Simulation summary

Formula; Space group; Method; Result; experimental value
orthorhombic Au₂FeZr₅; Pbam, no. 55; DFT (r2SCAN); "Néel point 25 K; T_MFA 34 K; Curie–Weiss temperature 6.1 K; magnon bandwidth W 101 meV; spin-wave velocity v_sw (maximum) 28 km s⁻¹; spin-wave velocity along the slowest direction 19 km s⁻¹"; -
monoclinic sodium vanadyl phosphate; -; r²SCAN+U; "Néel point 8.2 K; T_MFA 15 K; Curie–Weiss temperature 0.55 K; magnon bandwidth W 12 meV; spin-wave velocity v_sw (maximum) 2.4 km s⁻¹; spin-wave velocity along the slowest direction 0.88 km s⁻¹"; -
orthorhombic YGdO₃; Pnma, no. 62; DFT (r2SCAN); "Néel point 3.3 K; T_MFA 5.1 K; Curie–Weiss temperature -5.4 K; magnon bandwidth W 0.40 meV; spin-wave velocity v_sw (maximum) 0.16 km s⁻¹; spin-wave velocity along the slowest direction 0.08 km s⁻¹"; -
tetragonal Bi₃GdO₄Br₄; P4mm, no. 99; r²SCAN+rVV10; "Néel point 1.7 K; T_MFA 4.5 K; Curie–Weiss temperature -5.7 K; magnon bandwidth W 0.33 meV; spin-wave velocity v_sw (maximum) 0.14 km s⁻¹"; -
hexagonal Ga₃La₇; P6₃mc, no. 186; DFT (r2SCAN); "Néel point 229 K; T_MFA 332 K; Curie–Weiss temperature 64 K; magnon bandwidth W 491 meV"; -
Rb3Mn2Cl4F3; Imm2; r²SCAN+U; "Néel point 43 K; T_MFA 86 K; Curie–Weiss temperature -93 K; magnon bandwidth W 8.9 meV; spin-wave velocity v_sw (maximum) 5.1 km s⁻¹"; -
tetragonal MnLiRbTe₂; I-4m2, no. 119; DFT (r2SCAN); "Néel point 124 K; T_MFA 295 K; Curie–Weiss temperature -285 K; magnon bandwidth W 33 meV; spin-wave velocity v_sw (maximum) 15 km s⁻¹"; -
tetragonal In₃ZrY₂; P4/mmm, no. 123; DFT (r2SCAN); "Néel point 158 K; T_MFA 297 K; Curie–Weiss temperature 283 K; magnon bandwidth W 767 meV; spin-wave velocity v_sw (maximum) 20 km s⁻¹"; -
monoclinic Mn₃Li₂TeO₈; C2/c, no. 15; r²SCAN+U; "Néel point 90 K; T_MFA 171 K; Curie–Weiss temperature -20 K; magnon bandwidth W 40 meV; spin-wave velocity v_sw (maximum) 4.1 km s⁻¹; spin-wave velocity along the slowest direction 1.7 km s⁻¹"; -
Sr2CoTeO6; P-1; r²SCAN+U; "Néel point 24 K; T_MFA 41 K; Curie–Weiss temperature -87 K; magnon bandwidth W 12 meV; spin-wave velocity v_sw (maximum) 7.0 km s⁻¹; spin-wave velocity along the slowest direction 1.9 km s⁻¹"; Sr2CoTeO6 (P21/c): Néel temperature = 15 K (on a powder)
monoclinic BiGdSr₄O₈; P2/m, no. 10; DFT (r2SCAN); "Néel point 3.4 K; T_MFA 8.4 K; Curie–Weiss temperature -8.4 K; magnon bandwidth W 0.62 meV; spin-wave velocity v_sw (maximum) 0.31 km s⁻¹; spin-wave velocity along the slowest direction 0.14 km s⁻¹"; -
monoclinic CoBaSbO₅; C2/c, no. 15; r²SCAN+U; "Néel point 36 K; T_MFA 56 K; Curie–Weiss temperature -66 K; magnon bandwidth W 8.0 meV; spin-wave velocity v_sw (maximum) 5.6 km s⁻¹; spin-wave velocity along the slowest direction 1.9 km s⁻¹"; -